Simulation summary

## Na2SrO2 [P-3m1, No. 164]
DFT-PBEsol results
volume: 15 Å³/atom

## K5Hg2Te5 [C2/m, No. 12]
r²SCAN+rVV10 results
volume: 37 Å³/atom

## Y3NiAl3 [C2/m, No. 12]
DFT-r2SCAN results
volume: 22 Å³/atom

## Li3GaH6 [P21/c]
DFT-r2SCAN results
volume: 8 Å³/atom

## AgTeF5 [Pnma, No. 62]
r²SCAN+rVV10 results
volume: 14 Å³/atom

## CuIn2AsS2 [I-4m2]
DFT-r2SCAN results
volume: 24 Å³/atom

## Ca2ZnCuO4 [Cmmm, No. 65]
DFT-PBEsol results
volume: 12 Å³/atom

## Rb3Tl4InI8 [R-3m, No. 166]
r²SCAN+rVV10 results
volume: 44 Å³/atom

## Y5Mg4Al [P4/mmm, No. 123]
DFT-r2SCAN results
volume: 27 Å³/atom

## Sc3Pt2Al [Immm], -3% biaxial strain in the (001) plane
r²SCAN+SOC results
volume: 18 Å³/atom

## Li2Mn3Si3O10 [C2/c, No. 15]
r²SCAN+U results
volume: 11 Å³/atom

## ScSe2S [Cmcm, No. 63]
r²SCAN+rVV10 results
volume: 20 Å³/atom

## SrLaCu2Sb2 [P-3m1]
DFT-PBEsol results
volume: 25 Å³/atom

## CdZn3Se2Te2 [Cm]
PBEsol+D3(BJ) results
volume: 26 Å³/atom

## Ba2FeTaO6 [P4/mmm, No. 123], under biaxial strain of +1.6% in the (001) plane
GAM results
remark: not the ground state
volume: 14 Å³/atom

## CaV2O4 [P2_1/c, No. 14]
r²SCAN+U results
volume: 11 Å³/atom
observed: CaV2O4 (Pnma): volume 10.54 Å³/atom (diffraction)

## HgCu7 [Fm-3m, No. 225]
OFR2 results
volume: 13 Å³/atom

## MoIrCo5Al [Amm2, No. 38], under biaxial strain of -1.5% in the (100) plane
GAM results
volume: 12 Å³/atom

## Rh4Cu3Ag2 [Imm2, No. 44]
PET-OMat-S (machine-learned potential) results
volume: 14 Å³/atom

## Al3O3N [P63/m]
DFT-HSE06 results
volume: 12 Å³/atom

## monoclinic MnSb2S4
r²SCAN+rVV10 results
volume: 23 Å³/atom
observed: MnSb2S4 (Pnma): volume 22.45 Å³/atom (diffraction)

## Sr2CdReO6 [C2/m, No. 12]
DFT-r2SCAN results
volume: 14 Å³/atom

## Ag2ZnSnSe2Te2 [C2, No. 5]
DFT-PBEsol results
volume: 28 Å³/atom

## HgCdAsBr [P2/m]
r²SCAN+rVV10 results
volume: 29 Å³/atom

## N [P6_3/mmc, No. 194]
DFT (LDA) results
volume: 18 Å³/atom

## α-NaVO3
revPBE+D3 results
volume: 14 Å³/atom
observed: NaVO3 (Cc): volume 13.74 Å³/atom (diffraction)

## Al15Sn8WO32 [P1, No. 1]
DFT-r2SCAN results
volume: 14 Å³/atom

## CoMn8 [I4/mmm, No. 139]
PET-OMat-S (machine-learned potential) results
remark: not the ground state
volume: 11 Å³/atom

## Ir32PtIn15B32 [C2/m, No. 12]
DFT-r2SCAN results
volume: 13 Å³/atom

## famatinite Cu3SbS4 [I-42m, No. 121], under biaxial strain of +1.6% in the (100) plane
r²SCAN+SOC results
volume: 20 Å³/atom
observed: unstrained Cu3SbS4 (I-42m): volume 19.49 Å³/atom (diffraction)

## MnFeGe [Pnma]
DFT-r2SCAN results
volume: 13 Å³/atom

## In12Ga4BiP15 [P-4m2]
DFT-r2SCAN results
volume: 25 Å³/atom